Simulation summary

SrCd5Bi4 (P-3m1), -1% uniaxial strain along [11-20]; SOGGA; theoretical energy gap: 0.00 eV
MgZrN$_2$ (I4$_1$/amd); SG4; theoretical energy gap: 0.48 eV
LaNiAs (P6$_3$/mmc); r²SCAN+rVV10; theoretical energy gap: 0.00 eV
Na$_3$HgAs (P2$_1$/m); hybrid DFT (HSE06); theoretical energy gap: 0.40 eV
Mn (Pm-3n), (110) surface, 8.5 Å film; DFT (PBEsol) (remark: doubtful); theoretical energy gap: 0.00 eV; vs experiment: bulk Mn (phase not stated): band gap = 0 eV (a metal, no gap)
Sr$_2$CoHfO$_6$ (P4/mmm); hybrid DFT (HSE06); theoretical energy gap: 0.00 eV
ordered In$_{0.5}$Ga$_{0.5}$P (P3m1), 1/1 superlattice; B3LYP; theoretical energy gap: 1.73 eV; vs experiment: In0.5Ga0.5P (alloy, F-43m): band gap = 1.9 eV (298 K, direct, random alloy (disordered Ga/In))
ordered CdSe$_{0.25}$S$_{0.75}$ (P$\bar{4}$3m); hybrid DFT (HSE06); theoretical energy gap: 1.94 eV
In$_2$Al$_3$P$_3$S$_3$ (Pmm2); hybrid DFT (HSE06); theoretical energy gap: 2.38 eV
ordered Hg$_{0.625}$Cd$_{0.125}$Zn$_{0.25}$S (P$\bar{4}$2m); hybrid DFT (HSE06); theoretical energy gap: 1.16 eV
In$_3$Ga$_3$Sb$_2$As$_3$P (Cm); hybrid DFT (HSE06); theoretical energy gap: 0.38 eV
YbHgSn (P6$_3$mc), (0001) plane strained biaxially by +1%; WC; theoretical energy gap: 0.00 eV
rhombohedral Y2CoWO6 (R-3), in the unit cell of Y2CoCrO6; DFT (PBEsol); theoretical energy gap: 0.00 eV
CsAgOsBr$_6$ (P312); hybrid DFT (HSE06); theoretical energy gap: 1.27 eV
BiF$_3$ (Imm2); hybrid DFT (HSE06); theoretical energy gap: 6.58 eV
SbP$_5$ (Cm); hybrid DFT (HSE06); theoretical energy gap: 1.03 eV
TaFeRuAl (F$\bar{4}$3m); hybrid DFT (HSE06); theoretical energy gap: 1.18 eV
Cs$_3$AgCa$_2$F$_9$ (C2/m); hybrid DFT (HSE06); theoretical energy gap: 2.61 eV
Ba$_3$NpO$_6$ (C2/m); DFT (r2SCAN); theoretical energy gap: 2.27 eV
ZnGaPS (R3m); G0W0 with spin-orbit coupling; theoretical energy gap: 3.00 eV
ScNbFe$_4$ (F$\bar{4}$3m); DFT (r2SCAN); theoretical energy gap: 0.00 eV
BiSb3Te6 (C2); EV93; theoretical energy gap: 0.00 eV; vs experiment: BiSb3Te6 (alloy, R-3m): band gap = 0.17 eV (FTIR absorption edge)
ordered SiSe$_{0.5}$S$_{0.5}$ (P2$_1$/m); HSE06 with spin-orbit coupling; theoretical energy gap: 0.00 eV
GeSi$_5$ (I$\bar{4}$m2), uniaxial strain ε = -2.4% along [001]; AK13; theoretical energy gap: 1.16 eV
Cu$_3$Ni (P6$_3$/mmc); hybrid DFT (HSE06); theoretical energy gap: 0.00 eV; vs experiment: Cu0.75Ni0.25 (alloy, Fm-3m): band gap = 0 eV (metallic, no gap)
YTa$_3$Se$_6$ (P6$_3$22); hybrid DFT (HSE06); theoretical energy gap: 0.80 eV
KPuSe$_2$ (R$\bar{3}$m); hybrid DFT (HSE06); theoretical energy gap: 1.62 eV
CsCNSe (Pnma), (010) face, 12.7 Å thin film; DFT (PBEsol); theoretical energy gap: 3.71 eV
AgV$_2$O$_6$ (P$\bar{1}$); hybrid DFT (HSE06); theoretical energy gap: 1.63 eV
Y$_6$Bi$_2$SbTe$_3$ (C2/m); r²SCAN+rVV10; theoretical energy gap: 0.00 eV
In$_6$SnBi$_2$ (Amm2); r²SCAN+rVV10; theoretical energy gap: 0.00 eV
AgBiSCl$_2$ (Cmcm); hybrid DFT (HSE06); theoretical energy gap: 1.96 eV